Calculated properties

At the DFT (PBEsol) level, nickeline (NiAs) [P6₃/mmc] (+1.5% uniaxial strain parallel to [0001]) shows a basal-plane ρλ of 8.357 10⁻¹⁶ Ω m², a ρ × λ parallel to the c axis of 7.853 10⁻¹⁶ Ω m², an elastic strain energy of 1.642 meV per atom and a uniaxial stress (+ tensile, − compressive) of 2.507 GPa.

In experiments on Pt3In7 (Im-3m), the volume is 20.95 Å³/atom (293 K, diffraction). According to a learned potential, at 300 K with vibrations, on a structure that the potential relaxed and DFT didn't, Pt₃In₇ [Im-3m] has a V(300 K) from an ML potential including phonons of 21.01 Å3/atom.

In the lab, undoped HfSiO4 (amorphous) shows a band gap of 6.0 eV. At the PBE0@PBE level, a neutral Si-on-Hf antisite defect in hafnon (HfSiO₄) (supercell size: 36 atoms) shows a theoretical width of the largest electronic gap close to E_F of 5.851 eV and a theoretical occupied-unoccupied gap of 5.851 eV.

According to MEAM (force field), β-PdCu ((001)-plane biaxial strain: +1.2%) (remark: without LO-TO splitting) has a highest phonon wavenumber at q = 0 (without LO–TO splitting) of 177 cm-1.

According to DFT (r2SCAN), TaNiIr₂ [Cmcm] has a shear modulus μ of 133 GPa and an elastic modulus of 349 GPa.

At the SevenNet-l3i5+D3(BJ) (machine-learned potential) level, a sheet of In3GaSe3S [Pm] (2 layers) shows a cleavage energy of 0.29 J m⁻².

At the DFT (PBEsol) level, ReGa2 [P63/mmc] shows a ρ × λ parallel to the c axis of 20.22 10⁻¹⁶ Ω m².

Experimentally, SiC (phase not stated) has a shear modulus of 181 GPa (sublimed, 3.157 g/cm3) and a Young's modulus of 450 GPa (bulk form). According to DFT (PBEsol), 2H-SiC [P6₃mc] has a modulus of rigidity (Hill average) of 184.7 GPa, a modulus of elasticity (Hill average) of 434.2 GPa, an elastic stiffness c11 of 504.3 GPa, an elastic stiffness c12 of 111.0 GPa and an elastic stiffness c13 of 57.42 GPa.